Calculated properties

## Ba4AlInSn2Sb2 (Pm)
PBEsol results
energy of formation: -0.73 eV/atom

## ZrTe4 (P4/mcc)
LDA results
energy of formation: -0.58 eV/atom

## Zr8CuAg3 (P4/mmm)
r²SCAN results
energy of formation: -0.11 eV/atom

## Hg3Mg3SSe5 (P3m1)
HSE06 results
energy of formation: -0.84 eV/atom

## AgCd2AlSe4 (I-42m)
MS2 results
remark: doubtful: it includes the strain energy of another functional's geometry
energy of formation: -0.60 eV/atom

## CuMnF6 (P-1)
r²SCAN+U results
energy of formation: -2.28 eV/atom

## CaWO4 (P2/c)
LDA results
energy of formation: -2.98 eV/atom
measured: CaWO4 (I41/a): formation enthalpy -1645 kJ/mol (298 K, Barin's thermochemical tables)

## YAgSn2S4 (P2/m)
r²SCAN+rVV10+SOC results
energy of formation: -0.99 eV/atom